First-principles data

According to r2SCAN with HSE06 band edges, a substitutional Mo impurity at the Ta site (MoTa) in monoclinic rubidium tantalate (crystallographic site 4i, (x, y, z) = (0.26, 0, 0.7)) has an unpaired-spin count for q = +1 of 0.00, an unpaired-spin count for q = 0 of 1 and an unpaired-spin count for q = -1 of 2. According to r2SCAN+rVV10, Cs4Pr3DyS8 (R-3m) has an E_hull of 8 meV atom⁻¹ and a density ρ of 4.64 g/cm³. According to r2SCAN+rVV10 with HSE06 band edges, a substitutional C impurity at the O site (CO) in palladium selenite (PdSeO₃) (P2₁/m) (at (0.29, 0.25, 0.94) on a 2e lattice site) (remark: further charges may be stable) has a zero-phonon line for hole capture in charge state -1 of 1.85 eV, a relaxation energy for hole capture in charge state -1 of 0.41 eV, an average phonon energy for hole capture in charge state -1 of 63 meV, a lower-bound Huang-Rhys factor for capture of a hole by the defect with charge -1 of 6.5, a classical barrier height E_b for nonradiative h⁺ capture at q = -1 of 1.27 eV and a peak emission energy E_em for hole capture at charge -1 (if radiative) of 1.44 eV. At the r2SCAN+rVV10 shifted to the HSE06 gap level, C12H8Cu3N14O6 (P-1) shows a n_∞ of 1.88, a high-frequency dielectric constant of 3.53, an optical constant n at 589 nm of 1.95, an optical birefringence (λ → ∞) of 0.420, an optical anisotropy Δn (589 nm) of 0.481 and an Abbe's number of 15. According to r2SCAN+U, sarcopside iron(II) phosphate (P2₁/c) has a Pugh's ductility index (B/G) of 2.27, a compressional wave velocity of 6.31 km/s, a transverse elastic wave velocity v_t of 3.32 km/s, a mean acoustic wave velocity of 3.72 km/s, a Debye temp. of 487 K and a κ_L,min of 1.4 W/m-K. At the r2SCANh, of the electrons alone, at long wavelengths level, Sn3GeS4 (R3) shows an optical index n of 3.035 and a birefringence of 0.023. At the r2SCAN+rVV10 level, CaYS2 (P4/mmm) shows a DOS within ~0.2 eV of E_F of 0.277 states/eV per atom and an average v_F of 8.173 10⁵ m/s. At the r2SCAN level, K₃NaHf₂O₆ (C2/m) shows an E_hull of 0.0 meV atom⁻¹, a cohesive energy of 5.56 eV atom⁻¹, a density ρ of 5.72 g/cm³ and a formation enthalpy with spin-orbit coupling of -2.778 eV atom⁻¹. At the r2SCAN level, KCoRhSe₃ (P2₁/m) shows an avg. Bader vol. (K) of 21.7 Å3, an avg. Bader vol. (Co) of 12.4 Å3, an avg. Bader vol. (Rh) of 15.5 Å3 and an avg. Bader vol. (Se) of 29.4 Å3. Measurements on UCu2Si2 (I4/mmm) find a saturation moment per atom of 0.31 μB (single crystal, 4.2 K, magnetisation). At the PBEsol+SOC level, UCu₂Si₂ (P4/nmm) shows a total magnetic moment per atom of 0.36 μB per atom. At the HSE06 level, MnSnSe3 (P21/m) shows a calculated VBM–CBM gap of 0.00 eV. At the r2SCAN with HSE06 band edges level, Co on Zn's site in ZnMo2O7 (P21) shows a triple donor level (2+/3+) below E_c of 4.80 eV, a double donor level (1+/2+) above E_v of 0.68 eV, a double donor level (1+/2+) below E_c of 4.17 eV, a donor level (0/1+) above E_v of 1.89 eV and a donor level (0/1+) below E_c of 2.96 eV. At the r2SCAN level, ScAlGe (Cmcm) shows a bulk resistivity at room temperature of 20.8 μΩ-cm. According to r2SCAN with HSE06 band edges, F on O's site in Ba2CaPd3O6 (Fmmm) (site 32p at 0.19 0.12 0.4) (remark: further charges may be stable) has a zero-phonon line energy E_ZPL for capture of an electron by the defect with charge +1 of 1.68 eV, a reorganization energy for electron capture by the q = +1 defect of 0.95 eV, a mean energy of the phonons coupled to electron capture by a center of charge +1 of 43 meV, a S (Huang–Rhys, lower bound) for e⁻ capture at q = +1 of 22.3, a classical electron capture barrier for charge state +1 of 0.14 eV and a peak emission energy E_em for electron capture at charge +1 (if radiative) of 0.73 eV. According to r2SCAN+U, Mg₁₄CoVO₁₆ (P4/mmm) has a magnitude of the V quadrupole coupling constant of 1.11 MHz and a V NQR frequency ν_NQR (highest line) of 0.237 MHz. At the HSE06 level, a H interstitial (Hᵢ) in cadmium sulphide (CdS) (P6₃mc) (remark: further charges may be stable) shows a transition level (1−/1+) above E_v of 2.14 eV and a transition level (1−/1+) below E_c of 0.05 eV. According to r2SCAN, Mn₂FeAl (Pmma) has a density ρ of 6.03 g/cm³, a decomposition energy (negative if stable) of 45 meV atom⁻¹, a cohesive energy of 3.82 eV atom⁻¹ and a DOS(E_F) of 0.48 per eV per atom. According to PBEsol, Rb₂InH₅ (I4mm) has an average volume per atom of 19.4 Å³/atom. At the HSE06 level, Ba₆TeSe₂S₃ (C2/m) shows a calculated VBM–CBM gap of 2.52 eV. According to HSE06, RaMnO₂Br (Cmcm) has a maximum absolute site-projected moment within Mn spheres of 3.23 μ_B. According to r2SCAN, Ca₂Ni₄SbAs₃ (P4̄m2) has a volume-normalized absorption cross section of a small nanosphere in water (400–700 nm) of 24 μm²/μm³ and a volume-normalized absorption cross section of a small nanosphere in water (700–1350 nm) of 7.5 μm²/μm³. At the r2SCAN level, PmMg (Pm-3m) shows a ħω_p (r²SCAN) of 3.43 eV, an electrical resistivity of a square nanowire 8 nm wide at room temperature (r2SCAN) of 72.3 μΩ-cm, an electrical resistivity due to phonon scattering at 77 K, calculated with Ziman's formula and the r2SCAN functional of 12.23 μΩ-cm, an electron transport lifetime τ_tr at room temperature (Drude model, r2SCAN) of 6.8 fs, a temperature coefficient of the phonon-limited resistivity at room temperature of 0.349 % per K and a resistivity ratio of the least conductive to the most conductive direction at the r2SCAN level of 1.00. According to r2SCAN and r2SCAN+rVV10, Sr4GeP4 (P-43n) has a high-frequency dielectric constant of 7.53, an ionic dielectric constant ε_ion of 7.62, an optical index n of 2.74, a birefringence of 0.000, a reflectance in the transparent region below the gap of 0.217 and an optical polarizability of 39.8 Å³ per formula unit. According to r2SCAN, Zr₂NiPt₉ (P4/mmm) has an average volume per atom of 15.7 Å³/atom. According to r2SCAN+D3(BJ), TaW₂S₄Se₂ (Cm) has a DOS within ~0.2 eV of E_F of 0.334 states/eV per atom. According to DD-RSH-CAM, Hf2GeN4 (I-42d) (-1.2% uniaxial strain along [001]) has a calculated min. direct gap of 3.097 eV. At the r2SCAN level, HfZr₂Ni₂Pd₂As₄ (Pm) shows a Hf 5d electron count per atom (filled states) of 3.0, a barycentre of the filled part of the Hf 5d band referenced to the Fermi energy of -3.22 eV, a Zr 4d electron count per atom (filled states) of 3.2, a barycentre of the filled part of the Zr 4d band referenced to the Fermi energy of -3.04 eV, a Ni 3d electron count per atom (filled states) of 8.9 and a barycentre of the filled part of the Ni 3d band referenced to the Fermi energy of -2.08 eV. According to r2SCAN, Nb₂Co₂Au (P4/mbm) has a worst-axis resistivity scaling figure of merit ρ_0 × λ of 21.8 ×10⁻¹⁶ Ω m². At the HSE06 level, BaTiWO₆ (Pmc2₁) shows a calculated minimum vertical gap between the valence and conduction bands of 3.48 eV and a calculated E_g (with SOC) of 3.11 eV. According to r2SCAN, EuScAs (I4/mmm) has a volume-normalized absorption cross section of a small nanosphere in water (400–700 nm) of 11 μm²/μm³ and a volume-normalized absorption cross section of a small nanosphere in water (700–1350 nm) of 8.6 μm²/μm³. According to r2SCAN, Zr2TiBi (P4/mmm) has a Zr-site V_zz of -4.12 ×10²¹ V/m², an EFG asymmetry (Zr) of 0.00, a magnitude of the Zr quadrupole coupling constant of 17.5 MHz, a Zr NQR frequency ν_NQR (highest line) of 5.26 MHz, a Ti-site V_zz of 4.35 ×10²¹ V/m² and an EFG asymmetry (Ti) of 0.00. At the r2SCAN+rVV10 level, cupric bromide (CuBr₂) (C2/m) shows a total magnetic moment per atom of 0.00 μB per atom.